Os2YP2 (I4/mmm, No. 139) by SG4 → lowest Γ-point phonon frequency excluding acoustic modes (imaginary reported as negative) 56.22 cm^-1
AgBiSe2O8 (I-4, No. 82) by r2SCAN (remark: elastically unstable) → 11 component of the elastic stiffness tensor in Voigt notation 133 GPa, 12 component of the elastic stiffness tensor in Voigt notation 107 GPa, 13 component of the elastic stiffness tensor in Voigt notation 70.8 GPa, 33 component of the elastic stiffness tensor in Voigt notation 128 GPa, 44 component of the elastic stiffness tensor in Voigt notation 26.0 GPa, 66 component of the elastic stiffness tensor in Voigt notation 38.6 GPa
HfPtCuGa (F-43m) by r2SCAN → Ga 4s orbital occupancy per atom 1.2, barycentre of the filled part of the Ga 4s band referenced to the Fermi energy -7.46 eV, Ga 4p orbital occupancy per atom 2.6, barycentre of the filled part of the Ga 4p band referenced to the Fermi energy -3.73 eV
fluoborite (Mg3BO3F3) by r2SCAN → calculated bandgap energy 6.42 eV
ordered Rb1.5K0.5TlI3 (C2/m, No. 12) by r²SCAN+rVV10 → calculated smallest direct gap 3.78 eV, calculated fundamental gap including spin–orbit effects 3.41 eV
ordered Sc0.8Ga0.2N (R-3m, No. 166) by PBEsol → G_H 133.7 GPa, polycrystalline Young's modulus (Hill) 332.4 GPa, C11 424.8 GPa, C12 124.8 GPa, C13 100.9 GPa
Li2O2 (Pnma, No. 62) by r²SCAN + SOC → r2SCAN band gap with spin-orbit coupling 2.67 eV; vs measured: Li2O2 (P63/mmc): optical gap = 3.0 eV (powder, 295 K, UV/Vis diffuse reflectance)
Eu (Im-3m, No. 229) by AM05 → shear modulus (isotropic average) 10.0 GPa, effective isotropic Young modulus Y 24.7 GPa, Poisson's ratio of a randomly oriented polycrystal 0.237, C11 20.2 GPa, C12 13.4 GPa, C13 13.4 GPa; vs measured: Eu (bcc, Im-3m): shear modulus = 7.9 GPa (300 K), Young's modulus = 18.2 GPa, Poisson's ratio = 0.167
MgNbPd4 (C2/m) by r2SCAN → real permittivity ε′ at 633 nm 0.90, imaginary part of the dielectric constant at a wavelength of 633 nm 25
Bi2PdO4 (P4/ncc) by r2SCAN → Bi-projected mean phonon frequency 104 cm^-1, Pd-projected mean phonon frequency 200 cm^-1, O-projected mean phonon frequency 396 cm^-1
VBiSrO5 (P-1, No. 2) by r2SCAN → high-frequency dielectric constant 4.06, min ω_opt(Γ) 72 cm^-1, ω_max(Γ) with LO–TO splitting 917 cm^-1, lowest polar phonon frequency 88 cm^-1, static birefringence 1.35
Ta5Al (C2/m), at 3 GPa by EAM (force field) (remark: doubtful: it relaxed to a cell whose proportions differ from the given one's by over 8%) → average volume per atom 17.8 Å³/atom
AuLi3O3 (P4_2/mnm, No. 136), positive charge carriers (holes) by HSE06 + SOC → maximum power factor per unit relaxation time (PF/τ) at 300 K 7.6 ×10¹⁰ W/(m K² s), maximum power factor per unit relaxation time (PF/τ) at 600 K 9.7 ×10¹⁰ W/(m K² s), maximum power factor per unit relaxation time (PF/τ) at 900 K 9.9 ×10¹⁰ W/(m K² s)
ordered CdS0.4Se0.6 (R3m, No. 160) by BLYP+D3 → calculated bandgap energy 0.68 eV
SnZnAg2S4 (I-42m, No. 121) by HSE06 + SOC → Seebeck coefficient S_a of the undoped material at 900 K -522 μV/K, undoped c-axis Seebeck coefficient at 900 K -460 μV/K
ordered Ga0.75Al0.25Sb0.5As0.5 (Fmm2, No. 42) by r2SCAN → conduction-band effective mass 0.14 m_0
Nb3CuBa4O12 (Im-3m, No. 229) by r2SCAN → mean Bader charge on barium atoms 1.60 e, mean Bader charge on copper atoms 0.90 e, mean Bader charge on niobium atoms 2.77 e, mean Bader charge on oxygen atoms -1.30 e
FeCl3 (P312, No. 149) by r²SCAN+U+rVV10 → splitting between the top valence band and the next same-spin band 0.00 eV
ordered In0.2Ga0.8P0.4Sb0.6 (R3m, No. 160), at the lattice parameters of InGa4P2As3 by PET-MAD-S 1.6 (machine-learned potential) → lowest Γ-point phonon frequency excluding acoustic modes (imaginary reported as negative) 26.02 cm^-1
C18H14Cl2N2O2 (P-1) by r²SCAN+rVV10 shifted to the HSE06 gap → refractive index n (λ → ∞) 1.82, high-frequency dielectric constant 3.30, refractive index at a wavelength of 589 nm 1.87, optical anisotropy Δn in the long-wavelength limit 0.307, birefringence at a wavelength of 589 nm 0.348, Abbe number (ν_d) 20
VZnO3 (Cmcm, No. 63) by PBEsol (remark: doubtful) → orientationally averaged effective hole mass (harmonic average) 8.358 m_0
Sr2HfSnO6 (Fm-3m) by r2SCAN → Hf 5d orbital occupancy per atom 1.8, occupied Hf 5d band center relative to the valence band maximum -3.00 eV, Sn 5s orbital occupancy per atom 0.6, occupied Sn 5s band center relative to the valence band maximum -6.36 eV, Sn 5p orbital occupancy per atom 0.9, occupied Sn 5p band center relative to the valence band maximum -3.86 eV
rhombohedral Ni3Se2 (10-11)/cubic PbS (100) interface by r²SCAN+rVV10 → shortest film–substrate distance 2.34 Å
Ag5Sr (P6/mmm, No. 191) by r2SCAN → real permittivity ε′ at 633 nm -15, imaginary part of the dielectric constant at a wavelength of 633 nm 6.4